Calculated properties

| formula | symmetry | system | functional | remark | result | measured |
|---|---|---|---|---|---|---|
| SmCu4Al8 | I4/mmm | - | r²SCAN | - | stiffness coefficient c$_{11}$ 209 GPa; stiffness coefficient c$_{12}$ 69.8 GPa; stiffness coefficient c$_{13}$ 62.3 GPa; stiffness coefficient c$_{33}$ 210 GPa; stiffness coefficient c$_{44}$ 70.1 GPa; stiffness coefficient c$_{66}$ 82.2 GPa | - |
| Li$_2$Mo$_3$Se$_3$S | P1 | neutral point defect v$_\text{Se}$ | r2SCAN+rVV10 | - | vacancy-induced Δμ$_{tot}$ 0.00 Bohr magnetons | - |
| Lu$_3$Co$_2$Cd | P4/mmm | - | r²SCAN | - | modulus of rigidity 50 GPa; elastic modulus (E) 124 GPa | - |
| Sc3FeGa3Sn2 | P-62m | - | r2SCAN+SOC | - | magneto-crystalline anisotropy energy density K$_{MCA}$ 0.088 MJ/m³; magnetocrystalline anisotropy energy 0.095 meV per magnetic atom | - |
| Ba$_2$TeS | P6$_3$/mmc | - | r2SCAN+rVV10 | - | frequency of the highest phonon mode 227 1/cm; highest LO phonon frequency at Γ 227 1/cm; average phonon frequency 104 1/cm; Debye temperature θ$_D$ from the average phonon frequency 200 K; largest frequency gap in the phonon band structure 0 1/cm; energy of zero-point lattice vibrations 19.4 meV/atom | - |
| Ba$_3$Nb$_2$O$_2$(PO$_4$)$_4$ | P$\bar{1}$ | - | r2SCAN shifted to the HSE06 gap | - | absorption threshold for vertical transitions at α = 1 μm⁻¹ 4.95 eV; calculated blueshift of the absorption onset from the bandgap 0.05 eV; absorption threshold for vertical transitions at α = 10 μm⁻¹ 5.65 eV; α at 589 nm (direct transitions only) 0.00 per μm; maximum theoretical PV efficiency for a 0.5-micrometer-thick absorber (direct absorption only) 0.0 % | - |
| C$_{20}$H$_{18}$N$_4$O$_4$ | P$\bar{1}$ | - | r2SCAN+rVV10 | - | average QTAIM atomic volume of C 9.0 Å^3; average QTAIM atomic volume of H 6.0 Å^3; average QTAIM atomic volume of O 16.2 Å^3; average QTAIM atomic volume of N 13.6 Å^3 | - |
| Ba$_2$(NO$_3$)(OH)$_3$ | P$\bar{6}$2m | - | r²SCAN | - | volume per atom 13 Å³/atom | volume = 13.09 Å³/atom (150 K, diffraction) |
| Ni$_2$Cu$_2$Sn$_3$ | Amm2 | - | HSE06 | without LO-TO splitting | maximum zone-center phonon frequency (no LO-TO splitting) 223 1/cm | - |
| NaCeMoO$_4$ | Imma | - | r2SCAN+U | - | electron DOS effective mass 26 m_e; effective density of states at the conduction band edge at room temperature 3.4e+21 cm^-3; energy separation to the next conduction band of the same spin 0.00 eV; hole effective mass m$_h$* 5.9 m_e; hole DOS effective mass 5.6 m_e; effective density of states in the valence band at room temperature 3.3e+20 cm^-3 | - |
| BaU$_2$O$_7$ | I4$_1$/amd | - | r2SCAN+SOC | The holes are so heavy that they may hop rather than move in bands, which the calculation assumes | undoped Seebeck coefficient α at 900 K (scattering rate ∝ DOS) 330 μV K⁻¹ | - |
| SrCa$_2$Sb$_2$ | P$\bar{3}$m1 | - | r2SCAN+rVV10 | - | heat of formation -1.2 eV/atom | - |
| NbAsS | Immm | - | PBEsol | - | unit-cell edge length a 3.469 angstrom; b 4.963 angstrom; length of lattice vector c 11.86 angstrom; density ρ 6.500 g cm⁻³; avg. NN distance r$_{NN}$ 2.508 angstrom; minimum first-shell distance around S 2.546 angstrom | - |
| Pb$_4$SnSSe$_4$ | I4/m | (110)-oriented surface, t$_{film}$ = 13.5 Å | r²SCAN | - | surface energy per unit area 0.3 J m⁻² | - |
| CaLaFeTiO6 | Pc | - | r2SCAN+U | - | average second-order on-site IFC of Ca atoms 105 N/m; average second-order on-site IFC of La atoms 187 N/m; average second-order on-site IFC of Fe atoms 241 N/m; average second-order on-site IFC of Ti atoms 328 N/m; average second-order on-site IFC of O atoms 171 N/m | - |
| Cd$_3$Be$_2$STe$_4$ | Cm | - | HSE06 | doubtful | direction-averaged hole mass m$_h$ (harmonic mean) 0.323 m_e | - |
| CuInSi$_2$O$_6$ | R3 | - | PBEsol | - | calculated band gap 0.3 eV | - |
| K$_3$AsS$_4$ | Pnma | - | r2SCAN+rVV10 | - | CBM effective mass 1.20 m_e | - |
| MnCoGe | P-62m | - | r²SCAN | - | modulus of rigidity 59.7 GPa; elastic modulus (E) 157 GPa; Poisson coefficient 0.32; density ρ 7.86 g cm⁻³; bulk modulus under hydrostatic loading 141 GPa; universal anisotropic index 1.1 | - |
| chalcopyrite TlCuS2 | I-42d | (101) surface, ending in half a plane of S over Tl | r²SCAN | - | surface energy per unit area 0.4 J m⁻² | - |
| perovskite SrHfS$_3$ | - | - | r2SCANh | - | calculated minimum vertical gap between the valence and conduction bands 1.57 eV; calculated band gap with SOC 1.56 eV; density ρ 5.28 g cm⁻³; energy relative to competing phases -20 meV/atom | - |
| ErSCl | Pmmn | - | r2SCAN+rVV10 | - | specific isochoric heat capacity c$_v$ at T = 298 K 0.297 J g⁻¹ K⁻¹ | - |
| MgTaRuRh | F$\bar{4}$3m | - | r²SCAN | - | volume-normalized absorption cross section of a small nanosphere in water (400–700 nm) 9.6 μm²/μm³; volume-normalized absorption cross section of a small nanosphere in water (700–1350 nm) 3.9 μm²/μm³ | - |
| KHgPS4 | P21/m | - | r2SCAN+rVV10 | - | E above hull 40 meV/atom; cohesive energy 3.10 eV/atom; density ρ 3.86 g cm⁻³; DFT+SOC formation energy -0.597 eV/atom | - |
| Ag$_6$CdF$_{12}$ | R$\bar{3}$ | (11$\bar{2}$0)-oriented surface | r²SCAN | - | work function Φ 6.4 eV | - |
| Zn$_4$Ga | C2/m | - | r²SCAN | - | intraband plasma frequency 9.01 eV; rms electron group velocity at E$_F$ 14.3 ×10⁵ m/s; product of resistivity and mean free path 9.13 ×10⁻¹⁶ Ω m²; ω$_p$,min 6.82 eV; largest principal value of ω$_p$ 10.11 eV; product of resistivity and electron mean free path along the most favourable axis 7.47 ×10⁻¹⁶ Ω m² | - |
| BiSb$_3$Se$_6$ | Pmc2$_1$ | - | G₀W₀@r2SCAN (with r2SCAN's spin-orbit coupling added) | - | calculated lowest direct G₀W₀ quasiparticle gap including SOC 1.24 eV; calculated energy of the minimum direct gap above E$_g$ in G₀W₀ with SO coupling 0.00 eV | - |
| InS | R$\bar{3}$m | -2% isotropic strain within the (0001) plane | r2SCAN+D3(BJ) | - | lowest ω$_{opt}$(Γ) (< 0 if imaginary) 48.96 1/cm | - |
| C$_6$H$_{16}$Br$_4$N$_2$Pb | P2$_1$/c | - | r2SCAN+rVV10 | - | E above hull 137 meV/atom; cohesive energy 3.83 eV/atom; density ρ 2.83 g cm⁻³; DFT+SOC formation energy -0.299 eV/atom | - |
| LiScNiSi | F$\bar{4}$3m | - | r²SCAN | - | nearest-neighbour Li–Sc distance 2.57 angstrom; nearest-neighbour Li–Si distance 2.57 angstrom; nearest-neighbour Sc–Ni distance 2.57 angstrom | - |
| TmInSnCl$_6$ | P312 | - | r2SCAN+rVV10 | - | ab-plane hole mass 1.3 m_e; c-axis hole mass m$_h$,c 3.7 m_e | - |
| LaNiZn$_2$ | R3m | - | r²SCAN | - | nearest-neighbour Ni–Zn distance 2.47 angstrom; NN Zn–Zn separation 2.59 angstrom; nearest-neighbour La–Ni distance 2.74 angstrom | - |